DFT results

D03 triiron aluminide
functional: AM05
magnetic moment: 1.45 μ_B/atom
measured: saturation moment per atom 1.3 μB

monoclinic Cd7Zn2(OH)Se2S6Cl (P21/m)
functional: HSE06+D3
magnetic moment: 0.00 μ_B/atom

hexagonal W2Co3Ge (P63/mmc)
functional: r2SCAN
magnetic moment: 0.00 μ_B/atom

tetragonal Y5Ir2Sn (I4/mcm)
functional: r2SCAN
magnetic moment: 0.05 μ_B/atom

monoclinic La4CoPt (C2/c)
functional: r2SCAN
magnetic moment: 0.00 μ_B/atom

cubic GdMnNi4 (F-43m)
functional: r2SCAN
magnetic moment: 0.23 μ_B/atom

Ni2HfGa (Fm-3m)
functional: HSE06
magnetic moment: 0.10 μ_B/atom

hexagonal V2PtN (P63/mmc)
functional: r2SCAN
remark: the magnetic order is undecided
magnetic moment: 0.00 μ_B/atom

cubic ZrMoCr4 (F-43m)
functional: r2SCAN
magnetic moment: 0.00 μ_B/atom

orthorhombic Ta3MnFe2 (Cmmm)
functional: r2SCAN
magnetic moment: 0.32 μ_B/atom

monoclinic europium(II) iodide
functional: r²SCAN+rVV10
magnetic moment: 2.33 μ_B/atom

hcp Sc (P63/mmc)
functional: PBE
magnetic moment: 0.00 μ_B/atom

rhombohedral lithium bismuthate (R-3)
functional: r2SCAN
magnetic moment: 0.00 μ_B/atom

cubic NbW3 (Fm-3m)
functional: r2SCAN
magnetic moment: 0.00 μ_B/atom

Fe2AlB2 (Cmmm)
functional: r2SCAN
magnetic moment: 0.60 μ_B/atom
measured: net moment 0.48 μB/atom (at 2 K, by magnetometry, on a single crystal)

NbMoCH (I-4m2)
functional: r2SCAN
magnetic moment: 0.00 μ_B/atom